[r2SCAN] MgBa2O3 (C2/c, #15): bulk modulus K = 78 GPa
[HSE06] LiNbO3-type SnZnO3: ρ = 6.869 g cm⁻³, avg. NN distance rNN = 2.006 angstrom, unit-cell parameter a = 5.264 angstrom, c = 14.03 angstrom, avg. distance from Zn to its 3 NNs = 1.998 angstrom [experiment: a = 5.262, c = 14.003 Å (powder)]
[r2SCAN] ZnCrV2 (P4/mmm, #123): C11 = 325 GPa, C12 = 98.5 GPa, C13 = 121 GPa, C33 = 211 GPa, C44 = 81.3 GPa, C66 = 100 GPa
[AM05] Bi2RbNaS4 (C2, #5): orientationally averaged effective hole mass (harmonic average) = 1.742 m0
[r2SCAN+rVV10] Nb3I7Cl (P3m1, #156): calculated minimum direct energy gap = 0.61 eV, calculated electronic band gap Eg with SOC included = 0.48 eV
[r2SCAN] Mo3Cr2MnB4 (Amm2): rigidity modulus = 197 GPa, E = 475 GPa, Poisson's ratio = 0.21, ρ = 7.95 g cm⁻³, B = 271 GPa, elastic anisotropy index Aᵁ = 0.09
[a dielectric-dependent hybrid + SOC] AgNbO3/BiAl0.25Sc0.75O3 on LaAl0.75Sc0.25O3(001) (remark: this method failed a lab check: barrier for electrons): conduction band offset ΔEc (positive if lower in AgNbO3) = 1.40 eV
[HSE06] schaurteite (Ca3Ge(SO4)2(OH)6·3H2O): calculated energy band gap = 6.78 eV
[r2SCAN] Nb2Ga10Ca9Si6O42 (P1, #1): volume per atom = 12.2 Å3/atom
[r2SCAN] ScZrGa (I4mm): calculated energy band gap = 0.00 eV
[OFR2] Ag4Sc5Si (P4/mmm, #123): E_f = -0.33 eV per atom
[r2SCAN] LaPt2Ga5 (Immm): ε″ (interband, 3 eV) = 15, ε″ (interband, 5 eV) = 7.5
[r2SCAN+rVV10] BiSi2Se6 (P21, #4): volume per atom = 28.7 Å3/atom
[r2SCAN+rVV10] AuBa3N (P21/m, #11): resistivity–mean free path product along the worst axis = 95.9 ×10⁻¹⁶ Ω m²
[r2SCAN] LaTa7O19 (P-6c2), La 3d core level, reference: fcc lanthanum, in space group 225: initial-state BE shift = -3.26 eV
[r2SCAN] Ga3ZnMg2 (Cm, #8): ε″ (interband, 0.5 eV) = 21, ε″ (interband, 0.75 eV) = 23, ε″ (interband, 1 eV) = 22, ε″ (interband, 1.25 eV) = 26, ε″ (interband, 1.5 eV) = 39, ε″ (interband, 2 eV) = 50
[r2SCAN] Mg3Pd12Cu (P4/mmm): ε″ (interband, 3 eV) = 10, ε″ (interband, 5 eV) = 5.1
[r2SCAN] La2CrN4 (Pnma), (101) surface, ending in 2 N over La: occupied surface-state energy relative to the VBM = 0.20 eV, offset of the empty surface band minimum below the bulk CBM = 0.32 eV, azimuthally averaged tensile surface stress = 0.5 N/m
[r2SCAN+rVV10] amorphous Sb50Te50 (at.%) (remark: a learned potential made the glass; this method failed its lab check; its conductivities tend to be low): 100 K thermal conductivity by the Allen-Feldman (AF) method = 0.153 W/(m·K), 150 K thermal conductivity by the Allen-Feldman (AF) method = 0.159 W/(m·K), 200 K thermal conductivity by the Allen-Feldman (AF) method = 0.162 W/(m·K), 250 K thermal conductivity by the Allen-Feldman (AF) method = 0.163 W/(m·K), 400 K thermal conductivity by the Allen-Feldman (AF) method = 0.164 W/(m·K), 500 K thermal conductivity by the Allen-Feldman (AF) method = 0.164 W/(m·K)
[r2SCAN] Ga2PdCo2IrMn2 (Fmm2, #42): electronic DOS in a window of about ±0.4 eV centered on the Fermi energy = 0.407 states/eV per atom, spin polarisation near the Fermi level = 6.71 %, largest on-site spin moment = 3.761 Bohr magnetons, E − E(P-4m2 ordering) = 38.76 meV per atom
[PBEsol] Ga2InAlN2As2 (Pm, #6), +1.5% biaxial strain in the (001) plane (remark: without LO-TO splitting): highest phonon wavenumber at q = 0 (without LO–TO splitting) = 569 cm-1
[r2SCAN] Ca2Cu4ZnGa3 (P-4m2): ρ = 5.80 g cm⁻³
[r2SCAN] Y8IrCu2 (C2/m): total spin moment (SOC included) = 0.77 μB per formula unit
[r2SCAN+rVV10] film of TmTl(100) (Pm-3m) on Sr2Si(001) (Pnma), fit 2: d_min (film–substrate) = 2.89 angstrom, interfacial dipole shift = 1.28 eV